DFT results

1. Cs2AlVTe4 (C2): optPBE-vdW average volume per atom 41.8 Å^3/atom
2. CaIr4P3 (P4/mmm): r²SCAN average volume per atom 15.2 Å^3/atom
3. BaZnO2 (Cmcm): PBEsol average volume per atom 15.2 Å^3/atom; vs measured: BaZnO2 (P3121): volume 16.84 Å³/atom (diffraction)
4. β-lithium aluminide: PET-MAD (a learned potential that was trained on r2SCAN), at its own relaxed structure and not DFT's average volume per atom 15.9 Å^3/atom
5. KNa2PuI6 (R3): r2SCAN+rVV10 average volume per atom 41.1 Å^3/atom
6. VGa3O7 (No. 160), -1% biaxial strain in the (11-20) plane: PBEsol average volume per atom 11.8 Å^3/atom
7. Tl2Cs3I2Br5 (No. 139): r2SCAN+rVV10 average volume per atom 41.3 Å^3/atom
8. La3In4Ge2 (C2/m): r²SCAN average volume per atom 27.9 Å^3/atom
9. AlGa8 (No. 2): r²SCAN average volume per atom 18.1 Å^3/atom
10. Sn2TiO4 (No. 135): r2SCAN+rVV10 average volume per atom 15.2 Å^3/atom
11. In2MnBiSe6 (No. 15): r2SCAN+rVV10 average volume per atom 27.1 Å^3/atom
12. Ta3W2Mo3 (Immm), +2.4% uniaxial strain along [010]: MACE-MPA-0 (machine-learned potential) average volume per atom 16.8 Å^3/atom
13. hexagonal lanthanum bromide: r²SCAN average volume per atom 31.8 Å^3/atom; vs measured: volume 30.98 Å³/atom (diffraction)
14. Fe17Ce2H3 (No. 166): r²SCAN average volume per atom 12.2 Å^3/atom
15. WNi7 (P-6m2): PBEsol average volume per atom 11.0 Å^3/atom
16. Pd2B (No. 140): SOGGA11 average volume per atom 12.1 Å^3/atom; vs measured: Pd2B (Pnnm): volume 12.47 Å³/atom (diffraction)
17. Mn6S4SeTe (Cm), +1% uniaxial strain along [001]: SevenNet-0 (machine-learned potential) (remark: not the ground state) average volume per atom 24.7 Å^3/atom
18. AuZr (No. 129): r²SCAN average volume per atom 19.9 Å^3/atom
19. PZT 20/80 (No. 75): r2SCAN+rVV10 average volume per atom 13.0 Å^3/atom
20. Ni4TiHf2Ge4 (No. 71): HSE06 average volume per atom 14.4 Å^3/atom
21. Y4Se5S (No. 2): SCAN+rVV10 average volume per atom 27.8 Å^3/atom
22. AlAuS2 (No. 13): r²SCAN average volume per atom 18.8 Å^3/atom
23. CdPoI6 (No. 12): r2SCAN+rVV10 average volume per atom 41.6 Å^3/atom
24. In2V3TiB2 (No. 156): HSE06 average volume per atom 14.3 Å^3/atom